Calculated properties

## BaRhIrAl2 (I-4m2)
HSE06 hybrid DFT results
calculated band gap: 0.00 eV

## Fr3K2AgSb2 (R-3m)
HSE06 hybrid DFT results
calculated band gap: 1.37 eV

## Pd2Ga3 (P63/mmc), at the lattice parameters of Pd2Sn3
r2SCAN meta-GGA results
calculated band gap: 0.00 eV

## CaCu3Ga2Nb2O12 (Pn-3)
HSE06 hybrid DFT results
calculated band gap: 3.62 eV

## Bi6VO12 (R-3)
r2SCAN meta-GGA results
calculated band gap: 0.00 eV

## Tb2Ge2O7 (P41212)
HSE06 hybrid DFT results
remark: 4f levels left out
calculated band gap: 5.75 eV

## Ag2HgSiS4 (I-42m)
DD-RSH-CAM with spin-orbit coupling results
calculated band gap: 1.92 eV

## YCuO3 (Pbcm)
HSE06 hybrid DFT results
calculated band gap: 2.53 eV

## Hf2SnS2Se4 (P3m1)
HSE06+D3(BJ) results
calculated band gap: 1.10 eV

## MnCo2InN (P4/mmm), uniaxial [001] strain of +0.8%
r2SCAN meta-GGA results
calculated band gap: 0.00 eV

## Al8P4As3Sb (P3m1), uniaxial [11-20] strain of -1.5%
r2SCANh results
calculated band gap: 0.91 eV

## CsNa2YCl6 (R3)
HSE06 hybrid DFT results
calculated band gap: 6.55 eV

## Nb4Ni3 (P6/mmm)
r2SCAN+rVV10 results
calculated band gap: 0.00 eV

## Y5ScFe2O2 (Amm2)
HSE06 hybrid DFT results
remark: doubtful: the cell isn't fully relaxed
calculated band gap: 0.00 eV

## ZrCuGeAs (P4/nmm)
HSE06 hybrid DFT results
calculated band gap: 0.00 eV

## Li2TeS3 (P21/c), (010) surface, 5.7 Å film
HSE06 hybrid DFT results
calculated band gap: 2.17 eV
experiment: bulk Li2TeS3 (P21/c): optical gap 1.95 eV (at an unstated temperature, from the optical absorption spectrum)

## SnIr3Te5 (P2/m)
HSE06 hybrid DFT results
calculated band gap: 0.00 eV

## Sr8Fe8O23 (I4/mmm)
HSE06 hybrid DFT results
calculated band gap: 0.00 eV

## LaAu4Al4 (P42/nmc)
r2SCAN meta-GGA results
calculated band gap: 0.00 eV

## KCu2SnF8 (P-1)
HSE06 hybrid DFT results
calculated band gap: 0.43 eV

## Cd4GeSe6 (Cc)
HSE06 hybrid DFT results
calculated band gap: 1.66 eV
experiment: band gap 1.77 eV (single crystal, direct, photocurrent quantum yield spectra)

## InBi (P4/nmm), +2.4% (001) biaxial strain, out-of-plane dimension fixed
r2SCAN meta-GGA results
remark: doubtful: it relaxed to a cell whose proportions differ from the given one's by over 8%
calculated band gap: 0.00 eV

## C7H3F3O2 (P21/c)
HSE06 hybrid DFT results
calculated band gap: 4.47 eV

## MgHf2Zr3N6 (C2/m)
HSE06 hybrid DFT results
calculated band gap: 0.00 eV

## Y6Au2Se3S (C2/m)
HSE06 hybrid DFT results
calculated band gap: 0.00 eV

## InAl3PSb3 (R3m)
optPBE-vdW results
calculated band gap: 0.19 eV

## AlSiO3 (P-31m), (10-10) facet, 8.2 Å thick
HISS results
calculated band gap: 5.75 eV

## CoSn2, slab cut parallel to the (100) plane, thickness ~13 Å, Ge replacing the outermost Sn atoms
r2SCAN meta-GGA results
calculated band gap: 0.00 eV

## MgRh2IrO6 (R3)
HSE06 hybrid DFT results
calculated band gap: 1.78 eV

## NbFe4Al3 (P4/mmm)
r2SCAN meta-GGA results
calculated band gap: 0.00 eV

## Fr2NaSbCl6 (Fm-3m)
HSE06 hybrid DFT results
calculated band gap: 3.88 eV

## Au2In2Sb (P3m1), at 3 GPa
r2SCAN meta-GGA results
calculated band gap: 0.00 eV